{"formula": "Al₂MnNb", "sg": "#123", "xc": "DFT-r2SCAN", "energy above the hull (EAH) [meV/atom]": 32, "cohesion energy [eV per atom]": 4.54, "DOS at the Fermi level [per eV per atom]": 0.44, "Sommerfeld constant without mass enhancement [mJ/(mol K²)]": 4.16, "mass density [g/cc]": 5.47}
{"formula": "ErAgSn", "sg": "P-62m", "xc": "DFT-r2SCAN", "remark": "4f levels left out", "energy above the hull (EAH) [meV/atom]": 21, "DOS at the Fermi level [per eV per atom]": 0.13, "Sommerfeld constant without mass enhancement [mJ/(mol K²)]": 0.96, "mass density [g/cc]": 9.49, "E_form (SOC) [eV per atom]": -0.614}
{"formula": "AgBa", "sg": "#62", "xc": "DFT-r2SCAN", "energy above the hull (EAH) [meV/atom]": 0.0, "cohesion energy [eV per atom]": 2.72, "DOS at the Fermi level [per eV per atom]": 0.66, "Sommerfeld constant without mass enhancement [mJ/(mol K²)]": 3.14, "mass density [g/cc]": 5.63, "measured": "density = 5.68 g/cm³ (FeB type, X-ray diffraction)"}
{"formula": "Mg₃Pt", "sg": "#194", "xc": "DFT-r2SCAN", "energy above the hull (EAH) [meV/atom]": 17, "cohesion energy [eV per atom]": 3.31, "DOS at the Fermi level [per eV per atom]": 0.48, "Sommerfeld constant without mass enhancement [mJ/(mol K²)]": 4.48, "mass density [g/cc]": 5.88, "E_form (SOC) [eV per atom]": -0.588, "measured": "Mg3Pt (P63cm): formation enthalpy = -215.6 kJ/mol (powder, 298 K, solution calorimetry)"}
{"formula": "AgF₆PbRb₂", "sg": "#87", "xc": "DFT-r2SCAN", "energy above the hull (EAH) [meV/atom]": 26, "cohesion energy [eV per atom]": 3.61, "DOS at the Fermi level [per eV per atom]": 0.16, "Sommerfeld constant without mass enhancement [mJ/(mol K²)]": 3.8, "mass density [g/cc]": 5.36, "E_form (SOC) [eV per atom]": -2.331}
{"formula": "CuHf₆Sb₂", "sg": "#189", "xc": "DFT-r2SCAN", "energy above the hull (EAH) [meV/atom]": 0.0, "cohesion energy [eV per atom]": 5.70, "DOS at the Fermi level [per eV per atom]": 0.65, "Sommerfeld constant without mass enhancement [mJ/(mol K²)]": 13.77, "mass density [g/cc]": 12.26, "E_form (SOC) [eV per atom]": -0.463}
{"formula": "Ag₆Al₆La", "sg": "#71", "xc": "DFT-r2SCAN", "energy above the hull (EAH) [meV/atom]": 11, "cohesion energy [eV per atom]": 3.49, "DOS at the Fermi level [per eV per atom]": 0.29, "Sommerfeld constant without mass enhancement [mJ/(mol K²)]": 9.0, "mass density [g/cc]": 6.77}
{"formula": "TbAs", "sg": "Fm-3m", "xc": "DFT-r2SCAN", "energy above the hull (EAH) [meV/atom]": 0.0, "DOS at the Fermi level [per eV per atom]": 0.08, "Sommerfeld constant without mass enhancement [mJ/(mol K²)]": 0.40, "mass density [g/cc]": 7.82}
{"formula": "CoSnAs", "sg": "Pmn21", "xc": "DFT-r2SCAN", "energy above the hull (EAH) [meV/atom]": 86, "cohesion energy [eV per atom]": 3.67, "DOS at the Fermi level [per eV per atom]": 0.58, "Sommerfeld constant without mass enhancement [mJ/(mol K²)]": 4.08, "mass density [g/cc]": 7.88, "E_form (SOC) [eV per atom]": -0.052}
{"formula": "Ge₃RuSr", "sg": "#194", "xc": "DFT-r2SCAN", "energy above the hull (EAH) [meV/atom]": 59, "cohesion energy [eV per atom]": 4.37, "DOS at the Fermi level [per eV per atom]": 0.17, "Sommerfeld constant without mass enhancement [mJ/(mol K²)]": 1.95, "mass density [g/cc]": 6.96}
{"formula": "Au₃Cu₂Mg₂", "sg": "#65", "xc": "DFT-r2SCAN", "energy above the hull (EAH) [meV/atom]": 89, "cohesion energy [eV per atom]": 3.36, "DOS at the Fermi level [per eV per atom]": 0.29, "Sommerfeld constant without mass enhancement [mJ/(mol K²)]": 4.76, "mass density [g/cc]": 11.41, "E_form (SOC) [eV per atom]": -0.302}
{"formula": "Sr6NiPd", "sg": "P-31c", "xc": "DFT-r2SCAN", "energy above the hull (EAH) [meV/atom]": 47, "cohesion energy [eV per atom]": 2.59, "DOS at the Fermi level [per eV per atom]": 0.57, "Sommerfeld constant without mass enhancement [mJ/(mol K²)]": 10.72, "mass density [g/cc]": 3.39}